crystal; symmetry; system; functional; remark; result; observed
SmVO3; Pnma; (100) surface, outermost layer 2 O, subsurface Sm; r2SCAN+U; -; vertical relaxation of surface oxygen (negative towards the centre of the slab) -0.28 angstrom; -
BaIn2Se2S2; Cccm; holes; HSE06 with spin–orbit coupling; -; "Seebeck coefficient S at T = 600 K and doping concentration 1e+18 cm⁻³ 625 uV/K; Seebeck coefficient S at T = 600 K and doping concentration 1e+19 cm⁻³ 428 uV/K; Seebeck coefficient S at T = 600 K and doping concentration 1e+20 cm⁻³ 242 uV/K; Seebeck coefficient S at T = 600 K and doping concentration 1e+21 cm⁻³ 101 uV/K"; -
CaIrB; C2/m; -; r2SCAN; -; shortest interatomic distance 2.008 angstrom; -
Sb2Te2Se (0001) covered by BaB2O4 (11-20); -; -; r2SCAN+rVV10; -; "work of separation 0.333 J/m^2; shortest distance across the interface 2.66 angstrom; interface dipole potential -0.629 eV"; -
TlCaI3; Cmcm; -; r2SCAN+rVV10; -; "m*h,a 1.4 m₀; effective hole mass parallel to b 1.5 m₀; hole mass parallel to the c-axis 2.6 m₀"; -
Dy4HgS2; Cmcm; -; r2SCAN; -; atomic volume 24.4 A^3/atom; -
ZrCuGa; Pnma; (010) surface, slab thickness = 6.2 Å; PBEsol; -; work function 4.41 eV; -
Ca2MnAsO6; P21/m; -; r2SCAN+U; -; "elastic modulus c44 121 GPa; elastic modulus c55 60.2 GPa; elastic modulus c66 91.3 GPa; elastic modulus c15 16.9 GPa; elastic modulus c25 9.8 GPa; elastic modulus c35 26.6 GPa"; -
2-manganese tetraphosphide; -; missing P atom (VP), 2i, frac. coords. 0.3 0.65 0.42, growth conditions minimizing the defect's E_form; r2SCAN with HSE06 band edges; further charges may be stable; "formation energy (charge 0, Fermi level at VBM) 2.39 eV; formation energy (charge -1, Fermi level at VBM) 3.46 eV; formation energy (charge -2, Fermi level at VBM) 4.39 eV; formation energy (charge -3, Fermi level at VBM) 5.83 eV"; -
MnTeI; Pmmn; -; r2SCAN+rVV10; -; formation energy per atom -0.52 eV per atom; -
Na3Cr2SbTe6; C2/m; -; r2SCAN+rVV10; -; "Cr 3d orbital occupancy per atom 4.8; barycentre of the filled part of the Cr 3d band referenced to the valence band edge Ev -2.37 eV; Sb 5s orbital occupancy per atom 1.9; barycentre of the filled part of the Sb 5s band referenced to the valence band edge Ev -8.77 eV; Sb 5p orbital occupancy per atom 2.6; Te 5s orbital occupancy per atom 1.8"; -
chalcopyrite CuBSe2; I-42d; -; r2SCAN; -; "maximum thickness-shear-mode (TSM) coupling coefficient k² 0.3 %; maximum effective transverse piezoelectric coefficient e31,f 0.24 C m⁻²; highest piezoelectric harvester figure of merit 0.7 GPa"; -
TaV2MoO6; R3; -; PBEsol; doubtful: it relaxed to a cell whose proportions differ from the given one's by over 8%; formation energy per atom -2.18 eV per atom; -
In2GeSe; I-42d; missing Se atom (VSe), at the chemical potential limit most favorable to the defect; r2SCAN+rVV10 with HSE06 band edges; -; formation energy for EF in the middle of the band gap 1.52 eV; -
Cr5B3; I4/mcm; at a pressure of 6 GPa; r2SCAN-L; -; calculated E_gap 0.00 eV; Cr5B3 (I4/mcm) at ambient pressure: band gap = 0 eV (metallic, no gap)
Mg3ZnTe4; P-43m; missing Te atom (VTe), at the chemical potential limit most favorable to the defect; r2SCAN+rVV10 with HSE06 band edges; -; formation energy for EF in the middle of the band gap 2.74 eV; -
rutile MoO2; P42/mnm; -0.75% biaxial strain in the (110) plane; PBEsol; -; atomic volume 11.1 A^3/atom; unstrained MoO2 (P42/mnm): volume = 11.02 Å³/atom (diffraction)
InxAl1−xAs (x = 0.4375)/InxGa1−xAs (x = 0.5), coherently strained to (001)-oriented InP; -; -; HSE06 with spin–orbit coupling; -; "barrier height for electrons going from In0.4375Al0.5625As to In0.5Ga0.5As -0.584 eV; barrier height for holes going from In0.4375Al0.5625As to In0.5Ga0.5As -0.292 eV; calculated band gap of In0.4375Al0.5625As 1.528 eV; calculated band gap of In0.5Ga0.5As 0.652 eV"; -
ScGaGe; Cmcm; -; PBEsol; -; Debye temperature ΘD from the average sound velocity 335.8 K; -
In2Sb2S3Se3; R3m; -; r2SCAN+D3(BJ); -; mh* (harmonic average over directions) 0.848 m₀; -
YTi2Pt9; P4/mmm; -; r2SCAN; metallic, and in good metals electrons carry most of the heat; "bulk-to-shear modulus ratio 2.28; longitudinal sound velocity 4.61 km s⁻¹; vt 2.43 km s⁻¹; average sound velocity 2.71 km s⁻¹; Debye temperature (ΘD) 322 K; lower limit of lattice thermal conductivity 0.84 W m-1 K-1"; -
Y2Ag3BiSe6; C2/m; -; r2SCAN; -; "nearest-neighbour Ag–Se distance 2.85 angstrom; nearest-neighbour Y–Se distance 2.88 angstrom; nearest-neighbour Bi–Se distance 2.93 angstrom"; -
KGaW2O8; P-3m1; -; r2SCAN; -; "energy above the ground-state hull 34 meV atom⁻¹; atomization energy per atom 5.81 eV per atom; crystal density 5.15 g/cm^3; formation energy per atom including spin-orbit coupling -2.267 eV per atom"; -
MgZn3Se4; I-42m; missing Se atom (VSe); HSE06; -; "(+2/0) charge transition level above the VBM 1.63 eV; (+2/0) charge transition level below the CBM 1.05 eV"; -